Calculated properties

At the phonons at Γ and the response to a field (r2SCAN) level, HgS (space group C2/c, No. 15) (temperature: 600, bands: hse06, carriers: electrons, doping: 19) shows a DC dielectric constant specified in the AMSET settings of 14.0 and an effective energy of the polar optical phonons of 16 meV.
According to HSE06, Pb4CdS3Se2 (space group I4mm, No. 107) (remark: without LO-TO splitting) has a highest-frequency Γ mode without LO–TO splitting of 226 cm⁻¹.
At the Boltzmann equation in PET-OMat, on a structure that the potential relaxed and DFT didn't level, alpha-CuMoO4 (space group P-1) (temperature: 300) shows a MLIP-predicted mean relative line width of the phonon modes at room temperature from the Peierls-Boltzmann equation of 5.45 %, a relative weight of the Wigner coherence term in κ_lat at room temperature (BTE with an ML interatomic potential) of 42.64 %, a fractional four-phonon scattering rate Γ4/Γ_tot of heat-carrying phonons at room temperature from the Boltzmann transport equation (BTE) using an ML interatomic potential of 22.1 % and a thermal-conductivity-weighted median phonon mean free path at room temperature from the BTE with a machine-learning interatomic potential of 6.8 nm.
According to r2SCAN, Nb5W5Mo2 (space group C2/m, No. 12) has a cell volume per atom of 16.6 Å³ per atom.
According to r2SCAN+rVV10, USe2Cl2 (space group C2/m, No. 12) has an electron effective mass me* at 11° to [101] of 6.5 mₑ and a b-axis electron effective mass of 18 mₑ.
At the r2SCAN+DMFT at 600 K with a fixed double counting level, ZrFe2Co2Si2 (space group Pnnm) (double counting: fixed, bands: r2scan, kelvin: 600) shows a magnetic-ion contribution to the states at the poorer edge of the DMFT gap (0 if there is no gap or a wide band sets it) of 0.00 %.
According to GAM, Ga2AlAs2Sb (space group P3m1, No. 156) has a B0 of 48 GPa.
According to r2SCAN+rVV10, AcCl3 (space group P63/m, No. 176) (for T = 600 K) has a percentage ratio of third-order to harmonic forces under classical thermal sampling of 26, a percent 4-phonon contribution to τ⁻¹ of heat-carrying phonons of 9 and a 100 × κC/(κP + κC) of 13.
According to r2SCAN, Zr2MnPd (space group P4/mmm) has a main component Vzz of the EFG tensor at Zr of -1.89 ×10²¹ V/m², an asymmetry parameter of the electric field gradient at Zr of 0.00, a modulus of the zirconium nuclear quadrupole coupling e²Qq/h of 8.04 MHz, a highest zero-field quadrupole resonance frequency of the Zr nuclei of 2.41 MHz, a main component Vzz of the EFG tensor at Mn of -0.73 ×10²¹ V/m² and an asymmetry parameter of the electric field gradient at Mn of 0.00.
At the HSE06 level, TiO (space group P-6m2, No. 187) shows a calculated bandgap energy of 0.00 eV.
According to r2SCAN+rVV10, amorphous Hf59Al18Zr18Ti5 oxide (remark: a learned potential made the glass; this method failed its lab check; its conductivities tend to be low) has a κAF at 100 K of 0.400 W/m·K, a κAF at 150 K of 0.573 W/m·K, a κAF at 200 K of 0.707 W/m·K, a κAF at 250 K of 0.807 W/m·K, a κAF at 400 K of 0.972 W/m·K and a κAF at 500 K of 1.02 W/m·K.
At the r2SCAN+rVV10 level, a film of cubic sodium bromide (100) on cuprite cuprous oxide (110), lattice match 2 shows a closest atomic contact across the interface of 2.33 Å.
At the r2SCAN+rVV10 level, C15H13N3 (space group P21, No. 4) shows an average Bader charge of C of 0.05 e, an average Bader charge of H of 0.07 e and an average Bader charge of N of -0.55 e.
At the r2SCAN+U+rVV10 level, AgMnSbO4F2 (space group P-1, No. 2) shows a mass density of 6.25 g cm⁻³ and a formation energy ΔEcp relative to the most competing phases of 10 meV atom⁻¹.
At the HSE06+BSE level, Al2O3 (space group Cmc21, No. 36) shows a binding energy Eb of the lowest-energy direct exciton of 0.936 eV, a first bright exciton energy EX of 5.064 eV and a n(589 nm) with excitonic effects of 1.649. When Al2O3 (R-3c) is measured, the exciton binding is 0.13 eV (from a model of the critical points, by vacuum ultraviolet spectroscopy). When Al2O3 (phase not stated) is measured, the refractive index is 1.76 (at 500 nm, bulk).
At the r2SCAN+rVV10 level, BiIn3Te2 (space group I4/mmm, No. 139) shows a spectral extent of optical hyperbolicity of 0.00 eV and a mean imaginary part of the interband dielectric function from 800 to 2500 nm of 19.
According to r2SCAN+U+rVV10, Fe2ScCl8 (space group Cm, No. 8) has a Curie-Weiss temperature θCW of -2.4 K.
At the r2SCAN+rVV10 level, C6H12MnN8O4 (space group P-1, No. 2) shows an average on-site plus induced spin moment μs per Mn of 5 μ_B.
At the r2SCAN level, a DyCu2Ge2(101) slab (space group I4/mmm, No. 139) (terminated by Cu over Ge and, on the other side, terminated by Dy over Cu) shows an average surface formation energy of 1.51 J m⁻² and a directionally averaged mean tensile surface stress f of 0.8 N/m.
At the r2SCAN+rVV10 with HSE06 band edges level, interstitial H in Sb2S3 (space group C2/m) shows a (+/−) CTL above the VBM of 1.21 eV and a (+/−) CTL below the CBM of 0.40 eV.
According to PBEsol, BeCuAgSnTe4 (space group I-4) has a polycrystalline shear modulus in the Voigt-Reuss-Hill approximation of 21.51 GPa, a Young's modulus (Voigt–Reuss–Hill average) of 56.75 GPa, an elastic constant C11 of 72.46 GPa, an elastic constant C12 of 44.31 GPa, an elastic constant C13 of 42.60 GPa and an elastic constant C33 of 68.17 GPa.
At the r2SCAN level, trigonal BaSi2 shows a 450 nm reflectance of 39 %, a 550 nm reflectance of 40 %, a 633 nm reflectance of 41 % and a 650 nm reflectance of 42 %.
At the r2SCAN with HSE06 band edges level, interstitial As in Al2AsP (space group P-4m2) (in the growth that favours it most) (remark: further charges may be stable) shows a ΔEf(q = +3) with the Fermi energy at the VBM of 2.04 eV, a ΔEf(q = +2) with the Fermi energy at the VBM of 2.30 eV, a ΔEf(q = +1) with the Fermi energy at the VBM of 2.55 eV, a ΔEf(q = 0) with the Fermi energy at the VBM of 3.73 eV and a ΔEf(q = -1) with the Fermi energy at the VBM of 4.94 eV.
According to r2SCAN+rVV10, K4BiPu3S8 (space group R-3m, No. 166) has an average Bader charge of K of 0.80 e, an average Bader charge of Bi of 1.37 e, an average Bader charge of Pu of 1.82 e and an average Bader charge of S of -1.26 e.